| Formula | Symmetry | System | Theory | Remark | Result | measured |
|---|---|---|---|---|---|---|
| Ge(BF$_4$)$_2$ | No. 12 | - | HSE06 | - | computed smallest direct gap 6.93 eV; computed energy gap including spin-orbit interaction 6.86 eV | - |
| rhombohedral P | - | at 600 K | r2SCAN+rVV10 | - | Λ$_{median}$ of heat-carrying phonons 12 nm; v$_{median}$ of heat-carrying phonons 3.5 km/s; median phonon lifetime (heat-carrying modes) 3.0 ps | - |
| NbIr2 | C2/m | - | LDA | - | average volume per atom 14.8 A^3/atom | - |
| L21 Ni$_2$MnIn | - | - | revPBE+D3 | D3 may have made this false | spin moment per Ni atom 0.36 Bohr magnetons; spin moment per Mn atom 3.48 Bohr magnetons | ordered moment = 0.34 μB (for Ni, 15 K, XMCD), ordered moment = 3.7 μB (for Mn, 15 K, XMCD) |
| LiLa$_2$AuO$_2$Se$_2$ | No. 115 | - | PBEsol | - | average volume per atom 18.6 A^3/atom | - |
| CuTiVS$_4$ | No. 51 | - | r2SCAN | - | occupation n_3p per S atom 4.7; normalized first moment of the occupied S 3p projected density of states about E$_F$ -3.83 eV | - |
| P6/mmm ThIr$_5$ (10$\bar{1}$0)/Pnma BaI$_2$ (001) junction | - | - | r2SCAN+rVV10 | this method failed a lab check: work of separation | interface separation energy 1.12 J/m^2 | - |
| MgZnO$_2$ | No. 26 | F on the O site, site 2a at 0 0.16 0.62, in the growth that favours it most | r2SCAN with HSE06 band edges | further charges may be stable | defect formation energy E^f for a mid-gap Fermi level -0.28 eV | - |